First-principles data

Calculations on intermetallic Tm4IrHg3 in Cmmm, No. 65 with PBEsol, quasi-harmonic to first order, at constant pressure, with the electrons' part, if any yield a Cp at 300 K (PBEsol) of 204.0 J/(mol K).
In experiments on ZnTe (F-43m) at ambient pressure, the standard entropy is 78.2 J/(mol K) (298 K). In experiments on ZnTe (zincblende, F-43m) at ambient pressure, the heat capacity is 49.7 J/(mol K) (298 K). Calculations on ZnTe in F-43m (at 3 GPa) with PBEsol yield an isobaric heat capacity at 300 K of 47.90 J/(mol K) and a S at 298.15 K of 80.08 J/(mol K).
With PET-OMAD-S (machine-learned potential), we obtain for Ru3Ni in P-6m2 a lowest q = 0 optical phonon frequency ν_opt (minus sign if imaginary) of 130.3 cm^-1, a directionally averaged linear coefficient of thermal expansion (CTE) at 300 K of 7.110 ppm/K, a basal-plane linear expansion coefficient α⊥ at 300 K of 5.564 ppm/K, a linear thermal expansion coefficient parallel to the c axis at 300 K of 10.20 ppm/K, a mean Gruneisen parameter ⟨γ⟩ (300 K) of 2.055 and an isobaric heat capacity at 300 K of 93.48 J/(mol K).
Calculations on CrMoF6 (chromium molybdenum fluoride) in R-3, No. 148 with harmonic phonons (r2SCAN+U, with PBE+U's Born charges) yield a phonon entropy at 298 K calculated with r²SCAN+U of 172.0 J/(mol K), a wavenumber of the softest cell-doubling mode from r²SCAN+U (negative when imaginary) of 84 cm^-1, a high-to-low edge ratio of the lowest vibrational band gap in r2SCAN with a Hubbard U correction (1 if no gap exists) of 1.12, a r2SCAN+U wavenumber of the highest optical mode at Γ excluding the non-analytical term of 629 cm^-1, a lowest phonon frequency ω_min in r2SCAN+U (negative if imaginary, otherwise set to 0) of 0 cm^-1 and a r2SCAN+U frequency of the lowest zone-center optical mode (imaginary reported as negative) of 140 cm^-1.
In the lab, NbLiO3 (R3c) shows a linear thermal expansion coefficient of 11.1 10⁻⁶/K (polycrystal, 293 K), a heat capacity of 96 J/(mol K) (single crystal, 298 K, near-stoichiometric composition) and a standard entropy of 85.4 J/(mol K) (hexagonal, 298 K). Calculations on ferroelectric NbLiO3 with PET-OMAD-S (machine-learned potential) yield a lowest q = 0 optical phonon frequency ν_opt (minus sign if imaginary) of 155.1 cm^-1, a directionally averaged linear coefficient of thermal expansion (CTE) at 300 K of 11.02 ppm/K, a mean Gruneisen parameter ⟨γ⟩ (300 K) of 1.208, an isobaric heat capacity at 300 K of 97.05 J/(mol K) and a S at 298.15 K of 88.85 J/(mol K).
Calculations on intermetallic HfBe in Cmmm, No. 65 with PBEsol yield a directionally averaged linear coefficient of thermal expansion (CTE) at 300 K of 7.463 ppm/K, a mean Gruneisen parameter ⟨γ⟩ (300 K) of 1.226, an isobaric heat capacity at 300 K of 42.20 J/(mol K) and a S at 298.15 K of 52.76 J/(mol K).
Calculations on Ca3LiAsO6 in R-3c, No. 167 (element: Ca) with r2SCAN, harmonic yield a band-edge frequency ratio f_upper/f_lower of the first phononic bandgap calculated with r2SCAN (1 if no gap exists) of 1, a DFT-r2SCAN zero point energy of 66.0 meV/atom, a lattice vibrational entropy (r2SCAN, T = 298 K) of 196 J/(mol K), a calcium phonon band centre ωav (r2SCAN) of 231 cm^-1, a calcium mean force constant ⟨F⟩ calculated with r2SCAN of 143 N/m and a single-axis r.m.s. atomic displacement √⟨u²⟩ of Ca at T = 0 K (r2SCAN meta-GGA) of 0.0455 Å.
With PBEsol+DMFT at 600 K, we obtain for NaTi6Cl16 in P-3m1 (double counting: following, kelvin: 600) a smaller of the magnetic-ion shares of the valence and conduction band edge states in DMFT, taken as 0 when no gap exists or a wide band sets it of 0.0 % and an electronic heat capacity coefficient by DMFT of 193 mJ/(mol K²).
With PBEsol, we obtain for CsCaH3 (cesium calcium hydride) in Pm-3m, No. 221 a lowest q = 0 optical phonon frequency ν_opt (minus sign if imaginary) of 113.8 cm^-1, a directionally averaged linear coefficient of thermal expansion (CTE) at 300 K of 16.91 ppm/K, a mean Gruneisen parameter ⟨γ⟩ (300 K) of 0.868, an isobaric heat capacity at 300 K of 84.20 J/(mol K) and a S at 298.15 K of 107.75 J/(mol K).
Calculations on SrAs2O6 in P-31m, No. 162 with PBEsol yield a lowest q = 0 optical phonon frequency ν_opt (minus sign if imaginary) of 127.4 cm^-1, a directionally averaged linear coefficient of thermal expansion (CTE) at 300 K of 6.075 ppm/K, a mean Gruneisen parameter ⟨γ⟩ (300 K) of 0.867, an isobaric heat capacity at 300 K of 161.01 J/(mol K) and a S at 298.15 K of 155.25 J/(mol K).
Calculations on intermetallic PdAg5HgIn in P4/mmm, No. 123 with PBEsol, quasi-harmonic to first order, at constant pressure, with the electrons' part, if any yield a Cp at 300 K (PBEsol) of 205.6 J/(mol K).
As measured, ThO2 (Fm-3m) has a volume of 14.63 Å³/atom (diffraction) and a standard entropy of 15.59 cal/(mol K) (face-centered cubic, 298 K). With PET-OMat, anharmonic (SCPH), at 300 K, on a structure that the potential relaxed and DFT didn't, we obtain for ThO2 (thorium oxide) in Fm-3m, No. 225 (temperature: 300) a volume at 300 K from SCPH with a machine-learned potential of 14.94 A^3/atom and a S_vib (300 K, SCPH, MLIP) of 68.1 J/(mol K).